ScGaO3 (R-3, rhombohedral)
functional: r²SCAN
elastic constant C15: 29.2 GPa

NbMoSeTe3 (P3m1, trigonal), -1.5% biaxial strain parallel to (0001)
functional: DFT-LDA
density of electronic states g(E) within roughly 0.2 eV on either side of the Fermi level: 0.574 states/eV per atom
highest spin moment of any atom: 0.000 Bohr magnetons

rock-salt TiN (Fm-3m)
functional: GGA-PBEsol
average volume per atom: 9.3 Å3/atom
observed: volume = 9.49 Å³/atom (diffraction)

CrPd2 (Pnma, orthorhombic)
functional: r²SCAN
largest spin magnetic moment in an atom-centered sphere: 3.37 Bohr magnetons
min E(other magnetic orders) − min E(altermagnetic orders): -113 meV per magnetic atom